Calculated properties

formula; symmetry; system; method; result; experimental value
tetragonal LiBF4; I-4; -; HSE06; "calculated smallest direct gap 10.26 eV; ρ_calc 1.63 g/cm3; ΔE vs. competing phases -93 meV atom⁻¹"; LiBF4 (P3121): density 1.967 g/cm³
γ-MoC; -; -; rVV10; "N(E) within ~0.4 eV of E_F 0.220 states/eV per atom; isotropically averaged Drude plasma energy 4.226 eV; ħω_p,ab 4.396 eV; c-axis Drude plasma frequency 3.862 eV; bulk resistivity × MFP, directional mean 16.46 10⁻¹⁶ Ω m²; basal-plane ρλ 15.41 10⁻¹⁶ Ω m²"; -
A15 Mo3Al; Pm-3n; at 12 GPa; LDA; N(E) within ~0.2 eV of E_F 0.356 states/eV per atom; -
monoclinic K3Sb2; C2/m; -; r2SCAN+rVV10; magnetic moment per atom 0.00 Bohr magnetons per atom; -
Ba3SiO; R-3c; -; HSE06; mean atomic volume 30.7 A^3/atom; -
MnBr2; I-42d; -; r2SCAN+U+rVV10 fit to orders; "spin-wave bandwidth (total-energy mapping method) 17 meV; θ_CW (fit to energies of magnetic configurations) -162 K; magnon velocity from energy mapping 7.2 km s⁻¹"; MnBr2 (P-3m1): Curie-Weiss temperature -2 K
rhombohedral Ba3Pb5S8; R-3m; -; r2SCAN+rVV10; mean atomic volume 28.6 A^3/atom; -
LaMg5P4; P-3m1; -; r2SCAN; magnetic moment per atom 0.00 Bohr magnetons per atom; -
hexagonal WC; P-6m2; at 7.5 GPa; r2SCAN; "lowest zone-center optical phonon frequency (negative if imaginary) 593.3 cm-1; e-ph resistivity at room temperature (I ∥ ab) 11.66 μΩ-cm; 300 K lattice-scattering resistivity along c 11.53 μΩ-cm; EPC constant λ 0.154; electron mean free path λ (300 K) 26.76 nm"; "WC (WC type, P-6m2) at ambient pressure: resistivity 19.2 μΩ cm; WC (hexagonal, P-6m2) at ambient pressure: resistivity 20 μΩ cm (293 K)"
rocksalt CdO; -; +1.5% biaxial strain in the (111) plane, other dimensions held; PBEsol; "ΔE vs. the undeformed cell 5.643 meV atom⁻¹; half-trace of the in-plane stress tensor (compression negative) 4.495 GPa"; -
monoclinic Na2SrNiF6; Pc; -; r2SCAN; formation energy per atom -3.12 eV per atom; -
Fe2Co4BeAs; P4/mmm; -; r2SCAN; magnetic moment per atom 1.38 Bohr magnetons per atom; -
TiVN2; I41/amd; -; r2SCAN; "maximum local moment m_max 1.46 μ_B; magnetisation μ_0M 0.00 T; abs((N_↑ − N_↓)/(N_↑ + N_↓)) at E_F 0.0 %; energy gain of the FM state over the most stable alternative spin configuration -176 meV per magnetic atom"; -
monoclinic Zr3I2Br4; Cm; -; HSE06; calculated energy gap 0.97 eV; -
trigonal Pd2AuAgSn; P3m1; -; r2SCAN+SOC; N(E) within ~0.2 eV of E_F 0.396 states/eV per atom; -
monoclinic PdIn2I8; C2/m; -; HSE06; calculated energy gap 1.80 eV; -
nickeline (NiAs); P63/mmc; -; r2SCAN; "ρ_calc 7.87 g/cm3; cohesive energy 4.05 eV per atom; N(E_F) 0.46 per eV per atom"; density 7.7 g/cm³ (nickeline)
half-Heusler ScPtSb; -; -; HSE06+D3; formation energy per atom -1.41 eV per atom; -
tetragonal AgTi3; I4/mmm; on the lattice of AgAl3; PBEsol; "mean nearest-neighbor separation 2.854 Å; mean Ti-site bond distance (CN = 12) 2.854 Å"; -
KMoO3; Pm-3m; -; r2SCAN+U; "ρ_calc 5.01 g/cm3; ΔE vs. competing phases 62 meV atom⁻¹; N(E_F) 0.20 per eV per atom"; -
trigonal ordered Hg0.5Mg0.25Zn0.25S; P3m1; P3m1 order with 40% unlike pairs; PBE0@PBE; calculated energy gap 2.29 eV; -
β-MoB; Cmcm; -; PBEsol; mean atomic volume 10.2 A^3/atom; MoB (I41/amd): volume 10.23 Å³/atom (diffraction)
Sc4Rh7Si6; I4/mmm; -; r2SCAN; formation energy per atom -1.05 eV per atom; -
cubic SrHg; Pm-3m; -; r2SCAN, for the best-conducting or the mean polarisation; E_pl of the lowest plasmon mode (best-conducting or average polarization) 3.99 eV; -
WC-type TaN; -; +2.25% uniaxial strain along [1-100]; PET-OMat-S (machine-learned potential); "ΔE vs. the undeformed cell 9.550 meV atom⁻¹; uniaxial tensile stress (negative in compression) 12.24 GPa"; -
tetragonal Ba2SiP4; I-42d; -; r2SCAN+rVV10; "largest principal effective mass of holes 0.97 m_0; splitting between the top two valence bands at the VBM 0.00 eV; smallest vertical gap to the next band up among states near the conduction band edge 0.39 eV; minimum splitting between the top two valence bands near the VBM 0.00 eV; p-type N_v*K* 2.6"; -
antifluorite Li2O; -; +1% biaxial strain in the (001) plane; PET-OMAD-S (machine-learned potential); "κ_l,avg (300 K) 15.92 W/mK; κ_lat ⊥ c at room temperature 15.88 W/mK; lattice thermal conductivity parallel to c (300 K) 15.99 W/mK; lattice thermal conductivity (κ_xx + κ_yy + κ_zz)/3 at room temperature with one isotope per element 16.31 W/mK"; -
monoclinic ZrVAs2Cl2; Pm; two-dimensional crystal, 2 layers; PBE+D3(BJ); cleaving energy 0.47 J/m2; -
ZrTi3Ni12; P63/mmc; -; r2SCAN; calculated energy gap 0.00 eV; -
blue gold (AuIn2); -; -2% biaxial strain in the (001) plane; PBEsol; "ρ_calc 10.31 g/cm3; mean nearest-neighbor separation 2.817 Å; distance from gold to the closest atom in its first coordination shell 2.817 Å; longest Au–neighbour distance in the first coordination sphere 2.817 Å; perpendicular strain ε_⊥ along the (001) normal 2.604 %"; unstrained AuIn2 (Fm-3m): density 10.3 g/cm³
AlBP2; P-4m2; -1.5% biaxial strain in the (110) plane; PET-OMat-S (machine-learned potential); mean atomic volume 15.8 A^3/atom; -
rhombohedral ordered SrSe0.5S0.5; R-3m; -; r2SCAN; magnetic moment per atom 0.00 Bohr magnetons per atom; -